Computed values

crystal; space group; system; theory; result; expt.
Cd3ZrSe2Cl6; P2; -; HSE06+D3; "calculated least direct gap 2.62 eV; density 4.04 g/cm³; energy above competing phases 34 meV/atom"; -
LaIn2; Imma; non-spin-polarized; r2SCAN meta-GGA; bulk modulus 57 GPa; -
PtCuAl; P3m1; -; DFT (PBEsol); elastic Debye temperature 318.3 K; -
hcp Os; -; -; r2SCAN meta-GGA; volume 14 Å³/atom; volume 13.98 Å³/atom (diffraction)
Ca2FeO4; Pbca; -; r²SCAN+U; "density 3.96 g/cm³; energy above competing phases -1 meV/atom"; -
BeCdSSe; P3m1; (0001) in-plane biaxial strain of -1.2%; DFT (PBEsol); strain normal to the (0001) plane 0.644 %; -
Ra2AcSbO6; P-3m1; -; r²SCANh; "calculated least direct gap 3.36 eV; density 7.01 g/cm³; energy above competing phases 223 meV/atom"; -
Hf2TaC3; P-3m1; -; DFT-LDA; formation energy -0.9 eV/atom; -